Within r2SCAN, Gd2Cu2GeSn (P-6m2) is found to have a net magnetic moment μ of 2.37 μB/atom. Within r2SCAN0, pyrite-type PtSb2 is found to have a Debye temperature of 328 K. In experiments on it, the Debye temperature is 330 K (pyrite, single crystal, 0 K, calorimetric, approximate). Tl2MnCrS4 (Fddd) was studied in r2SCAN+rVV10, where its net magnetic moment μ equals 0.00 μB/atom. Within HSE06 with spin–orbit coupling, 1T-PtS2 (P-3m1) is found to have an intrinsic electrical conductivity in the a direction divided by the relaxation time at 600 K of 5.4e-05 ×10¹⁸ per Ω m s, an intrinsic electrical conductivity in the a direction divided by the relaxation time at 900 K of 0.0076 ×10¹⁸ per Ω m s, an intrinsic σ/τ along c at 600 K of 6e-05 ×10¹⁸ per Ω m s and an intrinsic σ/τ along c at 900 K of 0.0078 ×10¹⁸ per Ω m s. LiCdPTe4 (I-4) was studied in PET-OMat-S (machine-learned potential), where its Hill-averaged shear modulus GH equals 5.13 GPa, its polycrystalline Young's modulus (Hill) equals 13.82 GPa, its second-order elastic constant C11 equals 25.54 GPa, its second-order elastic constant C12 equals 9.45 GPa, its second-order elastic constant C13 equals 11.93 GPa and its second-order elastic constant C33 equals 18.93 GPa. Within r2SCAN, Ca5Mg4 (I4/mmm) is found to have a shortest Mg–Mg distance of 3.14 Å, a minimum Ca–Mg interatomic distance of 3.46 Å and a shortest Ca–Ca distance of 3.48 Å. Within r2SCAN+rVV10, P4/nmm BiOCl(001) on P-43m Cu3TaS4(100) is found to have a shortest distance across the interface of 2.34 Å. Within r2SCANh, Heusler Co2FeGa is found to have a ΔEf of -0.24 eV/atom. When it is measured, the formation enthalpy is -103 kJ/mol (at 298 K, by direct synthesis calorimetry). Pt3Sn(111) on HfSiO4(100) (zircon structure) was studied in r2SCAN+rVV10 (remark: this method failed a lab check: a work of adhesion's change between two substrates), where its ideal work of separation (W_sep) equals 0.780 J m⁻², its work of adhesion (capped at twice the metal surface energy) equals 0.777 J m⁻² and its angle of contact equals 123 degrees. Sc2Pd2Ge3 (Cmcm) was studied in r2SCAN, where its resistivity × MFP, worst axis equals 39.4 ×10⁻¹⁶ Ω m². orthorhombic VO(SO4) was studied in r2SCAN+U, where its average QTAIM atomic volume of V equals 7.3 Å^3, its average QTAIM atomic volume of S equals 3.3 Å^3 and its average QTAIM atomic volume of O equals 14.4 Å^3. HfZrNbTe6 (P3m1) was studied in LDA, where its ΔEf equals -0.70 eV/atom. XeC2O4F2 (C2/m) (at 1.5 GPa) was studied in HSE06+D3(BJ) (remark: doubtful), where its reciprocal of the direction-averaged inverse hole effective mass equals 4.496 m_e. Within r2SCAN, Au7Ga (Fm-3m) is found to have a DOS at EF with SOC of 0.34 per eV per atom. Within r2SCAN+rVV10, CrGa2S4 (P-3m1) (+1.5% biaxial strain parallel to (0001)) (remark: doubtful) is found to have a lowest zone-centre optic mode frequency (negative when imaginary) of -271.8 cm⁻¹. Ti3TaRu2 (P4/mmm) was studied in SevenNet-l3i5 (machine-learned potential), where its lowest zone-centre optic mode frequency (negative when imaginary) equals 63.69 cm⁻¹. Within r2SCAN, KPr(SO4)2 (P-1) is found to have a ratio of bulk to shear moduli (K/G) of 1.87, a longitudinal acoustic velocity of 4.73 km/s, a transverse sound velocity of 2.64 km/s, a mean sound velocity vm of 2.94 km/s, a Debye temperature of 369 K and a minimum phonon thermal conductivity of 0.99 W m-1 K-1. Within HSE12, SmNiRuGe2 (I-4m2) is found to have a computed band gap Eg of 0.00 eV. Within r2SCAN, Y2PtIn3 (Pmm2) is found to have a bare conduction-electron plasma energy Ep of 4.20 eV, a minimum unscreened plasma energy over polarizations of 2.61 eV, a lowest bulk plasmon energy of 12.47 eV, a plasmonic figure of merit −ε′/ε″ at 633 nm of 0.03, an opaque-surface solar absorptance α_sol of 43 % and a daylight transmission at 10 nm thickness of 25 %. BaCaAuSi3 (Fmmm) was studied in r2SCAN, where its stiffness coefficient c11 equals 172 GPa, its stiffness coefficient c12 equals 26.2 GPa, its stiffness coefficient c13 equals 46.5 GPa, its stiffness coefficient c22 equals 105 GPa, its stiffness coefficient c23 equals 26.5 GPa and its stiffness coefficient c33 equals 168 GPa. Within r2SCAN, Ta2PtAl (Immm) is found to have an ωp of 5.83 eV, a root mean square (RMS) electron velocity on the Fermi surface of 6.11 ×10⁵ m/s, an interconnect figure of merit ρλ of 10.1 ×10⁻¹⁶ Ω m², a minimum plasma frequency of 3.54 eV, a maximum plasma energy ħω_p of 6.80 eV and a resistivity–mean free path product along the best axis of 7.75 ×10⁻¹⁶ Ω m². Within r2SCAN, the (10-10) Ti4SiN3 surface (P63/mmc) is found to have an adsorption energy of the undissociated H2 molecule with the r²SCAN meta-GGA of -0.33 eV. Interstitial H in K2Te (Fm-3m) (in the growth that favours it most) was studied in r2SCAN+rVV10 with HSE06 band edges, where its formation energy at the VBM for charge state +1 equals 0.42 eV, its formation energy at the VBM for charge state 0 equals 2.19 eV and its formation energy at the VBM for charge state -1 equals 3.73 eV. Within r2SCAN, FeHf5Te3 (Pnma) is found to have a saturation magnetisation μ_0M_s of 0.061 T and a spin polarisation at the Fermi level of 9 %. Co5TlF12 (Cmmm) was studied in r2SCAN, where its net magnetic moment μ equals 0.14 μB/atom. Within r2SCAN+rVV10, the (010) C16H17ClO2Sn surface (Cc) (H termination above H (out of HC), C2Cl (out of HC4Cl), H (out of H2C), C (out of HC2), HC, HC, HC (out of HC2), HC (out of H2C), O, H, HC2 (out of HC4Cl), H3C, C (out of HC), H and Sn, from the bulk band edges) is found to have a surface EA of 1.84 eV. Within HSE06 with spin–orbit coupling, CdS0.3125Se0.6875/ZnS0.0625Te0.9375 on ZnS0.0625Te0.9375(001) is found to have a conduction band lineup (ZnS0.0625Te0.9375 measured from CdS0.3125Se0.6875) of 1.283 eV, a valence band lineup (CdS0.3125Se0.6875 measured from ZnS0.0625Te0.9375) of -0.889 eV, a computed band gap Eg of CdS0.3125Se0.6875 of 1.547 eV and a computed band gap Eg of ZnS0.0625Te0.9375 of 1.942 eV. Within r2SCAN+rVV10, Y15Bi4Mg5AsSe15 (P4/mmm) is found to have a width of the photon-energy range with indefinite permittivity of 0.00 eV, a chroma √(a*² + b*²) of 21, a color coordinate L* of 41, an a* (+ red, − green) of 9, a color coordinate b* of -18 and a minimum plasma energy over polarizations of 2.66 eV. SbSe (C2/m) was studied in r2SCAN+rVV10, where its bulk elastic modulus equals 24 GPa. Sb vacancy in wurtzite-derived Mg2SbN3 (Cmc21) was studied in r2SCAN with HSE06 band edges, where its 0–0 transition energy for electron capture starting from charge state +2 equals 1.87 eV, its relaxation energy for electron capture in charge state +2 equals 0.62 eV, its average vibrational quantum for electron capture by a centre of charge +2 equals 52 meV, its Huang–Rhys factor S (lower bound, electron capture, q = +2) equals 12.0, its configuration-coordinate crossing-point barrier for electron capture by the +2 charge state equals 0.62 eV and its free-to-bound emission peak (radiative electron capture, initial q = +2) equals 1.24 eV. Within r2SCAN, Tb3Ir2Ge3 (Cmcm) is found to have an average QTAIM atomic volume of Tb of 17.0 Å^3, an average QTAIM atomic volume of Ir of 24.5 Å^3 and an average QTAIM atomic volume of Ge of 20.5 Å^3. Y3CrO6 (R-3) (T/K = 300) was studied in r2SCAN+U, where its κL ∥ a (within one 100 nm grain) equals 7.1 W m-1 K-1, its lattice thermal conductivity κL of an individual 100 nm crystallite along the b axis equals 7.1 W m-1 K-1 and its single-grain lattice thermal conductivity κl (c axis, 100 nm grain) equals 5.6 W m-1 K-1.